r2SCAN meta-GGA run on CaAu2Ga (Pnma) finished: nearest neighbours (Au–Ga) = 2.58 Å, nearest neighbours (Ca–Au) = 3.13 Å
an independent-particle absorption spectrum (r²SCAN+rVV10, shifted to HSE06's gap) run on MgTeBr (P2/m) finished: computed height of the onset of absorption above the band gap = 1.65 eV, birefringence at 589 nm = 0.425, refractive index at 589 nm = 2.45
DFT (PBEsol) run on AlHfC2 (P4/mmm) finished: lowest optical phonon at the zone centre (negative if imaginary) = 156.4 cm⁻¹
r2SCAN meta-GGA run on amorphous Hf81Mg19 oxide (remark: a learned potential made the glass) finished: static dielectric constant = 18.318
PBEsol+DMFT run on RhTa (Pmma) finished: largest lasting moment of a d shell in the paramagnet = 0.000 μB, largest instantaneous moment of a d shell = 1.253 μB, mass enhancement of the quasiparticles = 1.032
r2SCAN meta-GGA run on Al2AgLaSi (I4mm) finished: shear modulus = 44.3 GPa, Young's modulus = 114 GPa, Poisson ratio = 0.28, density = 5.42 g/cm³, hydrostatic bulk modulus = 88.0 GPa, universal anisotropy index = 0.79
RPA@PBEsol run on Co7Ge (Fm-3m) (remark: doubtful: it includes the strain energy of another functional's geometry) finished: energy of formation = -0.04 eV per atom
r²SCAN+rVV10 run on Bi3ZrLa (Pbcm) finished: band centre from the Fermi level (filled shells, Bi 6s) = -10.75 eV, electrons per atom (filled shells, Bi 6p) = 3.4, band centre from the Fermi level (filled shells, Bi 6p) = -2.34 eV
r2SCAN meta-GGA run on Zn3SeS2 (Cc) finished: electrons per atom (filled shells, Zn 3d) = 10, band centre from the valence band top (filled shells, Zn 3d) = -6.26 eV, electrons per atom (filled shells, Se 4p) = 5.2, band centre from the valence band top (filled shells, Se 4p) = -2.25 eV, electrons per atom (filled shells, S 3p) = 5.2, band centre from the valence band top (filled shells, S 3p) = -2.79 eV
B3LYP run on AgSbSe (Pnma), under uniaxial strain of +1.6% in the [001] direction, other dimensions fixed (remark: doubtful: the run may have ended in a false, metastable or unconverged electronic or spin state) finished: computed band gap = 0.27 eV
AM05 run on WIr2Co (Ama2) finished: density of states within about 0.4 eV of the Fermi level = 0.713 states/eV per atom, largest spin moment on one atom = 0.048 μB
DFT (PBEsol) run on In4AlPAs4 (Imm2) finished: elastic Debye temperature = 268.1 K
r2SCAN meta-GGA run on Sr2YSbO6 (R-3) finished: quadrupole coupling size (O) = 4.07 MHz, highest NQR line (O) = 1.21 MHz
HSE06 hybrid DFT run on Zn4CuPd (C2/m) finished: density of states within about 0.2 eV of the Fermi level = 0.225 states/eV per atom
r²SCAN+rVV10 run on Rb2CdPuSe4 (P2/m) finished: nearest neighbours (Pu–Se) = 2.82 Å, nearest neighbours (Cd–Se) = 2.86 Å, nearest neighbours (Rb–Se) = 3.35 Å
r2SCAN meta-GGA run on AlScGe (Cmcm) finished: plasma energy = 4.1 eV, root mean square Fermi speed = 0.59 ×10⁶ m/s, coupling weighted logarithmic mean phonon energy = 21 meV, coupling weighted root mean square phonon energy = 24 meV, lambda times mean square phonon energy = 190 meV², phonon energy below which half of lambda lies = 23 meV
G0W0+BSE run on tetragonal SiS2 (I-42d), +1.6% equibiaxial strain in (001), other strain components zero finished: binding energy of the lowest direct exciton = 0.326 eV, energy of the lowest bright exciton = 4.620 eV, refractive index at 589 nm with excitons = 2.362
HSE06 hybrid DFT run on α-Zr2N2S finished: computed band gap = 1.41 eV [experimental value: Zr2N2S (P63/mmc): optical gap = 2.9 eV (film, nanostructure, 99 nm, ellipsometry)]
r2SCAN meta-GGA run on InRh4Sc3 (R-3m) finished: nearest neighbours (Sc–Rh) = 2.71 Å, nearest neighbours (Rh–In) = 2.79 Å
DFT-LDA run on PdRh2Ru (P4/mmm) finished: density of states within about 0.2 eV of the Fermi level = 1.138 states/eV per atom, mean Fermi velocity = 4.421 10⁵ m/s
r2SCAN meta-GGA run on D022 TaAl3 (I4/mmm), Be substituting for Al (site 1 of 2), 16.7% Be finished: lattice constant a = 3.756 Å, lattice constant c = 8.524 Å, mean distance from the doped site to its 12 nearest neighbours = 2.774 Å, change in volume per atom = -3.900 %
r2SCAN meta-GGA run on Ga2Ir3Mg (P4/mmm), (103) surface plane, Ga2Ir3Mg termination above Ga2Ir3Mg finished: outer atoms move out from slab middle (Ga) = 0.16 Å, outer atoms move out from slab middle (Mg) = 0.17 Å
r2SCAN meta-GGA run on Co3CrHf2 (R-3m) finished: states at Fermi level with spin-orbit coupling = 0.85 per eV per atom, cohesive energy with spin-orbit coupling = 5.07 eV/atom
r2SCAN meta-GGA run on LaNiZn (Pnma) finished: plasma frequency = 3.66 eV, rms Fermi velocity = 3.81 ×10⁵ m/s, resistivity times mean free path = 15.0 ×10⁻¹⁶ Ω m², lowest plasma frequency = 2.74 eV, highest plasma frequency = 4.42 eV, resistivity times mean free path along best axis = 10.4 ×10⁻¹⁶ Ω m²
r²SCAN+rVV10 run on BiAgTe2 (R-3m) finished: volume = 29.0 Å³ per atom [experimental value: BiAgTe2 (P-3m1): volume = 29.89 Å³/atom (diffraction)]
r2SCAN meta-GGA run on MgBiTeO6 (P-31c) finished: field gradient Vzz (Bi) = -5.14 ×10²¹ V/m², field gradient's asymmetry (Bi) = 0.00, quadrupole coupling size (Bi) = 52.4 MHz, highest NQR line (Bi) = 8.74 MHz, field gradient Vzz (Mg) = 0.85 ×10²¹ V/m², field gradient's asymmetry (Mg) = 0.00
r²SCAN with HSE06 band edges run on collinsite (Ca2Mg(PO4)2·2H2O), hydrogen vacancy defect (VH), 2i site at (0.08, 0.17, 0.68) finished: transition level above valence band (+1/0) = 0.89 eV, transition level below conduction band (+1/0) = 6.58 eV, transition level above valence band (0/-1) = 1.86 eV, transition level below conduction band (0/-1) = 5.61 eV
r2SCAN meta-GGA run on SnCu2Au2Sb (I4mm), ε_biax = -2% in the (001) plane finished: lowest optical phonon at the zone centre (negative if imaginary) = 40.53 cm⁻¹
r2SCAN meta-GGA run on Ba3MoN3 (P63/m) finished: density = 5.31 g/cm³, cohesive energy = 4.64 eV/atom, states at Fermi level = 0.133 per eV per atom
r²SCAN+rVV10 run on RhLa4Se2S (P2/m) finished: mean Bader basin volume (La) = 22.9 Å³, mean Bader basin volume (Rh) = 32.2 Å³, mean Bader basin volume (Se) = 33.0 Å³, mean Bader basin volume (S) = 28.5 Å³
r2SCAN meta-GGA run on AlPdRuSc (P4mm) finished: wavelength (dip in reflectance) = 410 nm, reflectance (dip in reflectance) = 40 %
r2SCAN meta-GGA run on Rh4Zn2AlSn (P4/mmm), (101) surface, ending in half a plane of Rh over AlSn, 2 Rh and 2 Zn and, on the other side, ending in half a plane of Rh over 2 Zn, 2 Rh and AlSn finished: mean surface energy = 2.13 J/m², mean tensile surface stress averaged over directions = 2.0 N/m